orthorhombic FeCuSi [Cmcm], at 4 GPa by DFT-PBEsol → V/N 10.9 Å³ per atom
orthorhombic Fe2AlSi4 [Fmm2] by DFT-r2SCAN → V/N 12.4 Å³ per atom
CrFe5Pd4 [Cmmm] by DFT-r2SCAN (remark: doubtful) → V/N 13.5 Å³ per atom
beta-sodium aluminum hexahydride [Fm-3m] by DFT-r2SCAN → V/N 11.3 Å³ per atom [experimental value: Na3AlH6 (P21/c): volume = 10.59 Å³/atom (diffraction)]
monoclinic Mn2Ga2Al2Te7Se [Pm] by r2SCAN+rVV10 → V/N 30.4 Å³ per atom
rhombohedral BaPtGe2 [R-3m] by DFT-r2SCAN → V/N 23.6 Å³ per atom
Cr3Si-type triniobium aluminide by DFT-PBEsol → V/N 17.0 Å³ per atom
TiSnO4 [Cmmm] by DFT-PBEsol → V/N 11.3 Å³ per atom
monoclinic La8Sb3As3 [C2] by r2SCAN+rVV10 → V/N 30.1 Å³ per atom
orthorhombic PbHg2Zn3Se6 [Pmm2] by DFT-PBEsol → V/N 26.8 Å³ per atom
tetragonal YSc2AuN [P4/mmm] by DFT-r2SCAN → V/N 18.4 Å³ per atom
tetragonal MgGeAs2 (magnesium germanium arsenide) [I-42d] by DFT-r2SCAN → V/N 24.6 Å³ per atom
tetragonal BaRu2AsP [I4mm] by DFT-PBEsol → V/N 20.0 Å³ per atom
trigonal Ti4Pb2C3 [P-3m1] by DFT-r2SCAN → V/N 15.4 Å³ per atom
cubic NbRuCoAl [F-43m] by DFT-PBEsol → V/N 13.7 Å³ per atom
triclinic Cs4Co3F10 [P-1] by r2SCAN+U → V/N 18.4 Å³ per atom [experimental value: Cs4Co3F10 (Cmce): volume = 18.42 Å³/atom (293 K, diffraction)]